{"formula": "B1 rubidium chloride", "measured": "shear modulus 7.5 GPa (cubic, polycrystal, 293 K), Young's modulus 19 GPa (polycrystal, 298 K), Poisson's ratio 0.298 (NaCl structure, polycrystal, 298 K, Voigt-Reuss-Hill average of single-crystal constants, from single-crystal elastic constants), C11 36.589 GPa (NaCl type, single crystal, 298 K, adiabatic), C12 6.2 GPa (single crystal, 300 K)", "xc": "vdW-DF2", "isotropic shear modulus [GPa]": 8.58, "aggregate Young's modulus [GPa]": 22.1, "isotropic transverse contraction ratio": 0.288, "elastic stiffness coefficient c11 [GPa]": 42.8, "elastic stiffness coefficient c12 [GPa]": 4.6, "elastic stiffness coefficient c13 [GPa]": 4.6}
{"formula": "Mg3Al2Si3O12", "sg": "Ia-3d", "measured": "shear modulus 89 GPa (pyrope, garnet, single crystal, 298 K), Poisson's ratio 0.28 (pyrope garnet), C11 296.2 GPa (pyrope, garnet, single crystal, 298 K), C12 111.1 GPa (single crystal, Brillouin spectroscopy)", "xc": "HSEsol", "isotropic shear modulus [GPa]": 95.3, "aggregate Young's modulus [GPa]": 243, "isotropic transverse contraction ratio": 0.275, "elastic stiffness coefficient c11 [GPa]": 310, "elastic stiffness coefficient c12 [GPa]": 116, "elastic stiffness coefficient c13 [GPa]": 116}